## Ba2FeScO6 (Fm-3m)
r²SCAN+U results
modulus of rigidity: 97.9 GPa
E-modulus: 241 GPa
Poisson coefficient: 0.23
ρ: 6.09 g/cc
incompressibility K: 150 GPa
universal anisotropy factor A_U: 0.05

## monoclinic BaSF (C2/m, no. 12), CB electrons
HSE06 + SOC results
peak τ-scaled power factor σS²/τ at room temperature: 13 ×10¹⁰ W/(m K² s)
peak τ-scaled power factor σS²/τ at 600 K: 23 ×10¹⁰ W/(m K² s)
peak τ-scaled power factor σS²/τ at 900 K: 24 ×10¹⁰ W/(m K² s)

## monoclinic Hf3Pt4Si4 (C2/m, no. 12), substitutional Sb impurity at the Si site (next to 3 Hf and 6 Pt), on 1 of 12 sublattice sites
PBEsol results
near-Fermi-level density of states (DOS, window half-width ≈ 0.4 eV): 0.341 states/eV per atom

## triclinic Bi4O7 (P-1, no. 2)
DD-RSH-CAM with spin-orbit coupling results
computed band gap: 2.7 eV
experiment: band gap 1.89 eV (optical gap quoted from earlier work)

## monoclinic Y2Ni5B4 (C2/m, no. 12)
r2SCAN results
ΔH_f: -0.5 eV/atom

## tetragonal Cu2GaBS4 (I-4, no. 82), (1 0 1) slab, terminated by S over B, S and Ga, from the bulk band edges
r2SCAN results
surface ionization potential: 5.7 eV

## tetragonal SrHg2In2 (I4/mmm, no. 139)
PBEsol + SOC results
ω_p (E ∥ a): 5.8 eV
Drude plasma energy ħω_p in the c direction: 3.9 eV

## monoclinic BaHf(PO4)2 (C2/m, no. 12), single Ba ↔ Hf site swap, charge: 0
r2SCAN results
ΔE for site exchange of a nearby atom pair: 4.59 eV

## trigonal Ga4NP3 (P3m1, no. 156), (11-20) slab, 9.2 Å slab
HSE06 results
computed min. direct gap: 1.893 eV

## orthorhombic CsCu2NbTe4 (Pna21, no. 33)
r²SCAN+rVV10 results
bulk modulus: 21 GPa

## zinc-blende CdTe (F-43m, no. 216), substitutional Cl impurity at the Te site complexed with a substitutional Cl impurity at the Te site
HSE06 results
complex binding energy for p-type limit, E_F = E_v (positive = bound): -0.20 eV
complex binding energy for E_F = E_v + E_g/2 (positive = bound): -0.20 eV

## hexagonal Sc2Cd (P63/mmc, no. 194)
PBEsol results
lowest Γ-point phonon frequency excluding acoustic modes (imaginary reported as negative): 75.92 cm⁻¹